## CuK₃O (Pm3̄m)
r2SCAN results
electron effective mass for density of states calculations: 0.909 m_0
minimum directional electron effective mass: 0.414 m_0
m*e along the heaviest axis: 0.414 m_0
energy of the next band above the CBM at the same k-point, relative to the CBM: 2.41 eV
hole density-of-states effective mass: 10.057 m_0
mh* along the lightest direction: 2.593 m_0

## Ga₂Pb₂S₅ (I4̄m2)
r2SCAN results
calculated band-gap energy: 0.00 eV

## ZrCu₂Br₆ (R3̄)
r2SCAN+D4 results
maximum eigenvalue of the hole effective-mass tensor: 27.01 m_0
hole density-of-states effective mass: 6.69 m_0
energy separation between the highest and second-highest valence bands at the VBM k-point: 0.00 eV
smallest energy separation to the next band among states near the valence band maximum: 0.00 eV
hole effective mass averaged in the layer plane: 1.69 m_0

## L10 CuAu (P4/mmm)
r2SCAN results
formation energy from the elements: -0.06 eV atom⁻¹
observed: formation enthalpy -18 kJ/mol (at 320 K, by liquid tin solution calorimetry)

## Ba₂Li₃As₄ (Ibam)
r2SCAN+rVV10 results
calculated density: 4.59 g/cc
energy relative to the most stable decomposition products: 55 meV per atom
crystal binding energy relative to isolated atoms: 3.37 eV atom⁻¹
N(EF): 0.36 per eV per atom

## Ba₂PBr (R3̄m)
r2SCAN results
calculated density: 4.25 g/cc
energy relative to the most stable decomposition products: -82 meV per atom
crystal binding energy relative to isolated atoms: 4.05 eV atom⁻¹
observed: density 4.33 g/cm³ (anti-α-NaFeO2 type)

## SnMo₂Ti₂C₃ (P3m1)
PBEsol, Reuss's bound at 300 K results
BR (300 K, PBEsol): 218 GPa

## Ga₂ZnP₄ (P2₁), temperature: 300, bands: hse06, carriers: holes, doping: 19
AMSET (r2SCAN's bands fitted to HSE06's, with spin-orbit coupling) results
S (AMSET, p = 10¹⁹ cm⁻³, T = 300 K): 353 μV/K

## RuIrCuAl (P4mm)
PET-OMat-S (machine-learned potential) results
formation energy from the elements: -0.19 eV atom⁻¹

## Pd₃K₂Se₄ (Fddd)
r2SCAN results
calculated band-gap energy: 0.96 eV

## AlVTe4 (P2/m), sheet, 1 layer
PBE+D3(BJ) results
cleavage energy: 0.53 J/m2

## ordered Rb₀.₅K₀.₅O (Imm2)
r2SCAN results
average volume per atom: 20.6 Å³ per atom

## rock-salt lithium chloride
LAK results
average volume per atom: 16.4 Å³ per atom
observed: volume 17.00 Å³/atom (diffraction)

## Mn3FeO8 (Cmmm)
r2SCAN+U results
calculated band-gap energy: 0.00 eV

## ferric antimonate (P4̄2₁m)
r2SCAN results
highest magnetic moment on any atom: 3.89 μ_B
magnetisation μ0M: 0.00 T
FM stabilisation energy against the most favourable competing order: -131 meV per magnetic atom

## HfSiC₂ (P4̄m2), +1% biaxial strain parallel to (001)
r2SCAN results
remark: doubtful: the gap is so narrow that the bands may be crossed or inverted
calculated direct gap Eg,dir: 0.079 eV